{"compound": "monoclinic C4H10CuN12", "space_group": "#14", "method": "r²SCAN+rVV10", "electron effective mass [m_0]": 17.00}
{"compound": "C6H4F4I2N2", "space_group": "P-1", "method": "rVV10", "remark": "doubtful", "electron effective mass [m_0]": 4.62}
{"compound": "FeSi2", "space_group": "Cmce", "system": "-1% biaxial strain in the (010) plane", "method": "GLLB-SC", "electron effective mass [m_0]": 3.61}
{"compound": "triclinic Cl6 Pt1 S2", "space_group": "#2", "method": "r²SCAN+rVV10", "electron effective mass [m_0]": 0.86}
{"compound": "monoclinic C12H16CdN2O8", "space_group": "#12", "method": "r²SCAN+D3(BJ)-ATM", "electron effective mass [m_0]": 2.30}
{"compound": "tetragonal Br2 Cl4 Cs1 Hf1 Rb1", "space_group": "#119", "method": "r2SCAN meta-GGA", "remark": "doubtful", "electron effective mass [m_0]": 1.79}
{"compound": "monoclinic Na1 Np1 Rb2 Se4", "space_group": "#10", "method": "r²SCAN+rVV10", "electron effective mass [m_0]": 5.10}
{"compound": "orthorhombic strontium titanium trioxide (SrTiO3)", "space_group": "#38", "method": "r2SCAN meta-GGA", "remark": "doubtful", "electron effective mass [m_0]": 0.61, "lab value": "SrTiO3 (Pm-3m): electron mass = 1.5 mₑ (a cyclotron mass, at a low temperature, by quantum oscillations, on electron-doped single crystals)"}
{"compound": "monoclinic Cl1 H2 O2 Pu1", "space_group": "#11", "method": "r2SCAN meta-GGA", "electron effective mass [m_0]": 6.70}
{"compound": "monoclinic Ag1 Li1 O4 Th1 Tl2", "space_group": "#8", "method": "r2SCAN meta-GGA", "electron effective mass [m_0]": 0.51}
{"compound": "rhombohedral F6 K1 Rb2 Sb1", "space_group": "#146", "method": "r2SCAN meta-GGA", "electron effective mass [m_0]": 2.50}
{"compound": "trigonal As1 Ga6 N5", "space_group": "#157", "method": "r2SCAN meta-GGA", "electron effective mass [m_0]": 0.15}
{"compound": "CdO", "space_group": "I4/m", "method": "r2SCAN meta-GGA", "electron effective mass [m_0]": 0.19, "lab value": "CdO (Fm-3m): electron mass = 0.3 m_e"}
{"compound": "BaSr2CoO5", "space_group": "I4/mcm", "method": "r²SCAN+U", "electron effective mass [m_0]": 13.00}
{"compound": "cubic lithium zinc nitride (LiZnN)", "space_group": "#216", "method": "r2SCAN meta-GGA", "electron effective mass [m_0]": 0.16}
{"compound": "tetragonal Gd1 I1 O1", "space_group": "#129", "method": "r²SCAN+rVV10", "electron effective mass [m_0]": 4.30}
{"compound": "C22H10Cl4N2", "space_group": "P-1", "system": "at 2 GPa", "method": "r²SCAN+rVV10", "electron effective mass [m_0]": 1.48}
{"compound": "monoclinic Cu3 In1 S4 Ti1", "space_group": "#11", "method": "r2SCAN meta-GGA", "electron effective mass [m_0]": 1.60}
{"compound": "orthorhombic Al5 As2 P3", "space_group": "#44", "method": "DFT (PBEsol)", "remark": "doubtful", "electron effective mass [m_0]": 0.33}
{"compound": "YCoH6", "space_group": "R-3m", "method": "HSE06 hybrid DFT", "electron effective mass [m_0]": 0.62}
{"compound": "Gd2TiO5", "space_group": "P21/c", "method": "r2SCAN meta-GGA", "electron effective mass [m_0]": 3.30}
{"compound": "monoclinic Cu6 S3 Se1 Tl2", "space_group": "#8", "method": "r2SCAN meta-GGA", "electron effective mass [m_0]": 0.38}
{"compound": "cubic Ge1 Hf1 O3", "space_group": "#221", "system": "at 6 GPa", "method": "BLYP", "electron effective mass [m_0]": 0.29}
{"compound": "tetragonal Na1 O2 Rb1 Zn1", "space_group": "#107", "method": "DFT-LDA", "electron effective mass [m_0]": 0.48}
{"compound": "orthorhombic Cu4 Ge1 Mg2 Se8 Si1", "space_group": "#38", "method": "r2SCAN meta-GGA", "electron effective mass [m_0]": 0.15}
{"compound": "monoclinic O5 Sr2 U1", "space_group": "#14", "method": "r2SCAN meta-GGA", "electron effective mass [m_0]": 35.00}
{"compound": "triclinic C22H22Cl2S2", "space_group": "#2", "method": "r²SCAN+rVV10", "electron effective mass [m_0]": 3.70}
{"compound": "alpha-PdCl2", "space_group": "Pnnm", "method": "r²SCAN+rVV10", "electron effective mass [m_0]": 0.92}
{"compound": "monoclinic Ba3 Mn1 O24 Sr5 Ti7", "space_group": "#8", "method": "r²SCAN+U", "electron effective mass [m_0]": 3.10}
{"compound": "cubic Au1 In1 Ti1", "space_group": "#216", "method": "WC", "electron effective mass [m_0]": 0.57}
{"compound": "In3P2As", "space_group": "Cc", "method": "MVS", "electron effective mass [m_0]": 0.11}
{"compound": "trigonal Ca1 Se3 Sr2", "space_group": "#164", "method": "WC", "electron effective mass [m_0]": 0.39}